crystal; space group; system; method; result; experiment
In5La3; Cmcm; -; r2SCAN meta-GGA; "interband imaginary permittivity ε″ at 3 eV 11; interband imaginary permittivity ε″ at 5 eV 8.8"; -
InPd2Zr; P63/mmc; -; r2SCAN meta-GGA; "Vzz(Pd) -3.32 ×10²¹ V/m²; ηQ(Pd) 0.00; size of the Pd NMR quadrupolar coupling CQ 53.0 MHz; highest ν_NQR(Pd) 15.9 MHz; Vzz(Zr) -7.00 ×10²¹ V/m²; ηQ(Zr) 0.00"; -
F7Mn2; P-1; -; r2SCAN+U+rVV10; magnetization M 0.00 μ_B/atom; -
H6LiRbSi; P312; -; r2SCAN meta-GGA; "size of the H NMR quadrupolar coupling CQ 0.063 MHz; highest ν_NQR(H) 0.052 MHz"; -
Ba2HfSe5Zn; Cmc21; -; r2SCAN+rVV10; "5p orbital population per Ba atom (occupied states) 6.0; occupied Ba 5p band center relative to the valence band maximum -12.36 eV; 3d orbital population per Zn atom (occupied states) 10; occupied Zn 3d band center relative to the valence band maximum -6.32 eV; 5d orbital population per Hf atom (occupied states) 2.6; 4p orbital population per Se atom (occupied states) 5.1"; -
SrSn0.5Hf0.5O3/PbTi0.75Zr0.25O3 interface (substrate: PbTi0.75Zr0.25O3(001)); -; -; a dielectric-dependent hybrid with spin–orbit coupling; "valence band discontinuity ΔEv (positive if higher in SrSn0.5Hf0.5O3) -1.674 eV; calculated band gap Eg of SrSn0.5Hf0.5O3 6.925 eV; calculated band gap Eg of PbTi0.75Zr0.25O3 2.483 eV"; -
Fe4Mn; I4/mmm; -; MEAM (force field); "Voigt–Reuss–Hill shear modulus 79.59 GPa; E_VRH 205.3 GPa; elastic stiffness coefficient c11 226.4 GPa; elastic stiffness coefficient c12 131.6 GPa; elastic stiffness coefficient c13 128.3 GPa; elastic stiffness coefficient c33 234.8 GPa"; -
La2NiP3Rh4; P-4m2; -; r2SCAN meta-GGA; atomic volume 16.8 Å3/atom; -
Be2FeO10Si2Y2; P21/c; absolute temperature 300 K; r2SCAN+U; "third-order anharmonic force in classically sampled thermal configurations as a percent of the harmonic force 13; 4ph percentage of the scattering rate of heat-carrying modes 5; percentage contribution of tunneling to thermal conductivity 10"; -
AuCsPo; Pmma; -; HSE06 hybrid DFT; calculated bandgap 1.60 eV; -
C28H24N2O2S; C2; -; r2SCAN+rVV10; "distance between the nearest carbon and hydrogen atoms 1.08 angstrom; distance between the nearest carbon and oxygen atoms 1.22 angstrom; distance between the nearest carbon and nitrogen atoms 1.37 angstrom; distance between nearest carbon atoms 1.39 angstrom; distance between the nearest carbon and sulfur atoms 1.79 angstrom"; -
CaCoO7P2; P-1; -; r2SCAN+U; compression modulus 78 GPa; -
Al4TiY; F-43m; -; r2SCAN meta-GGA; "shear modulus μ 69.5 GPa; Young's modulus 168 GPa; Poisson's ratio ν 0.21; crystallographic density Dx 3.73 g/cm³; bulk modulus B 96.5 GPa; Ranganathan–Ostoja-Starzewski anisotropy index 0.04"; -
AgBaNaSe4Sn; I-4; -; HSE06 hybrid DFT; "calculated minimum direct band gap 2.13 eV; calculated band gap in the presence of spin-orbit coupling 1.67 eV; calculated direct band gap with SOC 2.10 eV"; -
Pd12Sn3Bi; P4/mmm; -; r2SCAN meta-GGA; "reflectance (λ = 450 nm) 65 %; reflectance (λ = 550 nm) 66 %; reflectance (λ = 633 nm) 67 %; reflectance (λ = 650 nm) 67 %"; -
stannite-type Cu2GeSe4Zn; -; -1.2% strain applied along the [100] axis; DFT (PBEsol); atomic volume 21.3 Å3/atom; unstrained Cu2GeSe4Zn (I-42m): volume = 21.73 Å³/atom (diffraction)
BaIn5PdPt; Imm2; -; r2SCAN meta-GGA; "average Ba Bader charge 1.29 e; average Pd Bader charge -0.97 e; average Pt Bader charge -1.37 e; average In Bader charge 0.21 e"; -
C28H40O2; P-1; -; r2SCAN+rVV10; "dE_g/dP -77.7 meV/GPa; calculated dE_g/d ln V 0.74 eV; calculated volume deformation potential of the minimum direct band gap 0.70 eV; bulk modulus B 9.5 GPa"; -
WFeSi; Pnma; -; r2SCAN meta-GGA; "5d orbital population per W atom (occupied states) 5.2; band center ε_5d − EF of occupied W states -3.40 eV; 3d orbital population per Fe atom (occupied states) 6.9; band center ε_3d − EF of occupied Fe states -2.89 eV; 3p orbital population per Si atom (occupied states) 3.0; band center ε_3p − EF of occupied Si states -4.91 eV"; -
InS3Sc; P21/m; holes; HSE06 with spin–orbit coupling; "largest ratio of power factor to scattering time at 300 K 5.1 ×10¹⁰ W/(m K² s); largest ratio of power factor to scattering time at 600 K 12 ×10¹⁰ W/(m K² s); largest ratio of power factor to scattering time at 900 K 22 ×10¹⁰ W/(m K² s)"; -
HfMnNb2; Immm; -; r2SCAN meta-GGA; "5d orbital population per Hf atom (occupied states) 3.0; band center ε_5d − EF of occupied Hf states -1.91 eV; 4d orbital population per Nb atom (occupied states) 4.3; band center ε_4d − EF of occupied Nb states -1.91 eV; 3d orbital population per Mn atom (occupied states) 6.0; band center ε_3d − EF of occupied Mn states -1.28 eV"; -
In2AlGaSe6; P1; +2.25% uniaxial strain along [001]; HSE06 hybrid DFT; "lattice parameter along the a axis 6.967 angstrom; lattice constant b 6.982 angstrom; lattice parameter c 7.165 angstrom; crystallographic density Dx 4.737 g/cm³; average nearest-neighbor distance 2.415 angstrom; minimum first-shell distance around Se 2.323 angstrom"; -
I2La2Pb; P-3m1; -; r2SCAN+rVV10; atomic volume 40.6 Å3/atom; -
O3Sr2Zn; Pnma; -; r2SCAN meta-GGA; "distance to the convex hull 6 meV atom⁻¹; cohesive energy per atom 4.80 eV atom⁻¹; crystallographic density Dx 5.47 g/cm³"; -